Computed values

compound; symmetry; case; theory; remark; result; observed
tetragonal GeO₂(110) on top of cubic C(110); -; -; r²SCAN+rVV10; -; shortest interfacial contact distance 1.38 Å; -
Zr₂TiS₃H₃I₃; Cm, no. 8; fixed Zr₂TiS₃H₃Br₃ cell; PBEsol+DMFT; -; "largest persistent d-electron local moment in the paramagnet 0.044 Bohr magnetons; maximum equal-time d-shell moment 1.521 Bohr magnetons"; -
beta-Sr₂SiO₄; P2₁/c, no. 14; carbon substitutional on oxygen, 4e site (0.35, 0.23, 0.82); r²SCAN with HSE06 band edges; further charges may be stable; "no-phonon line energy for hole trapping by the defect in charge state -1 3.57 eV; relaxation energy for hole capture in charge state -1 1.03 eV; average phonon energy for hole capture in charge state -1 63 meV; lower limit of the Huang-Rhys parameter for hole capture at q = -1 16.3; classical barrier height Eb for nonradiative h⁺ capture at q = -1 1.55 eV; peak photon energy emitted if hole capture by the -1 charge state is radiative 2.53 eV"; -
normal spinel MgAl₂O₄; -; -; r2SCAN; -; "binding energy Eb of the Frohlich hole polaron 725 meV; electron Fröhlich polaron binding energy 161 meV"; -
zinc rhenium oxide (ZnRe₂O₈); P-3m1, no. 164; (0001) facet; r2SCAN; -; surface formation energy 0.12 J m⁻²; -
SbF₃; Ama2, no. 40; -; SCAN; -; average volume per atom 15.9 Å^3/atom; volume = 16.76 Å³/atom (diffraction)
potassium barium zinc fluoride (KBaZnF₆); P312, no. 149; -; r2SCAN; -; net magnetization 0.11 Bohr magnetons per atom; -
YScIr; Pnma; -; r²SCAN+rVV10; -; calculated bandgap 0.00 eV; -
Bi3SbTe2; C2/c; -; r²SCAN+rVV10; elastically unstable; "elastic constant C44 32.5 GPa; elastic constant C55 32.2 GPa; elastic constant C66 15.0 GPa; elastic constant C15 -19.1 GPa; elastic constant C25 21.1 GPa; elastic constant C35 0.0 GPa"; -
V₆CrPt intermetallic; Amm2, no. 38; -; r2SCAN; -; TCW -413 K; -
Bi₂WO₄(TeO₃)₂; C2/c, no. 15; antimony substitutional on tellurium; HSE06; -; "charge-state transition level (+/−) referenced to the VBM 1.39 eV; charge-state transition level (+/−) under the CBM 2.52 eV"; -
Zr₂Co₂In intermetallic; P4/mbm, no. 127; (100) facet; r2SCAN; -; WF 3.67 eV; -
calcium iron molybdenum oxide (Ca₃Fe₂Mo₂O₁₂); P1, no. 1; -; r²SCAN+U; -; "energy above the convex hull 101 meV atom⁻¹; density 4.56 g/cm3"; -
manganese chromium tin oxide (MnCrSnO₆); P4₂nm, no. 102; at a temperature of 300 K; r²SCAN+U; -; "ω at 50% κph accumulation 89 1/cm; ω at 90% κph accumulation 244 1/cm"; -
ordered BeSnAs₀.₅P₁.₅; C2, no. 5; at a temperature of 600 K; r2SCAN; -; "median mean free path of heat carriers 160 nm; v_median of heat-carrying phonons 2.8 km s⁻¹; median relaxation time of heat-carrying phonons 52 ps"; -
Nb3Se4; P63/m; -; r2SCAN; -; average volume per atom 22.0 Å^3/atom; volume = 21.48 Å³/atom (diffraction)
Hf3ZrAs4; P3m1; -; r2SCAN; -; "elastic constant C11 191 GPa; elastic constant C12 93.5 GPa; elastic constant C13 102 GPa; elastic constant C33 222 GPa; elastic constant C44 120 GPa; elastic constant C14 0.0 GPa"; -
alpha-Sn; Fd-3m, no. 227; [110], [001] shear strain component = +6.75%; TPSS; -; "density of states within about 0.2 eV of the Fermi energy 0.091 states/eV per atom; strain energy per atom 12.73 meV atom⁻¹; shear stress σs 1.769 GPa"; -
LaAu5; F-43m; -; r2SCAN; -; Vzz(La) 0.00 ×10²¹ V/m²; -
RhPtCuZn; F-43m; -; r2SCAN; -; "volume-normalised absorption cross-section of a small spherical particle in water over 400–700 nm 16 μm²/μm³; volume-normalised absorption cross-section of a small spherical particle in water over 700–1350 nm 5.6 μm²/μm³"; -
thallium silver uranium selenide (TlAgUSe₃); Cmcm, no. 63; -; r²SCAN+rVV10; -; "average Tl Bader charge 0.61 e; average Ag Bader charge 0.17 e; average U Bader charge 1.95 e; average Se Bader charge -0.91 e"; -
Ba3LaTa4Ir4; I4mm; -; PET-MAD-S 1.6 (machine-learned potential); -; "elastic stiffness c44 18.38 GPa; Poisson's ratio νH in the Hill approximation 0.246; longitudinal wave velocity of the polycrystalline aggregate 2.684 km s⁻¹; transverse sound velocity vt of the polycrystalline aggregate 1.558 km s⁻¹; Debye characteristic temperature from elastic data 171.6 K"; -
NH₄Zr₂(PO₄)₃; R3c, no. 161; -; r2SCAN; -; enthalpy of formation -2.40 eV/atom; -
Fd-3m HfW2(110) on Cmce BaSiN2(010); -; -; r²SCAN+rVV10; -; "shortest interfacial contact distance 2.23 Å; interface dipole (ID) 5.04 eV"; -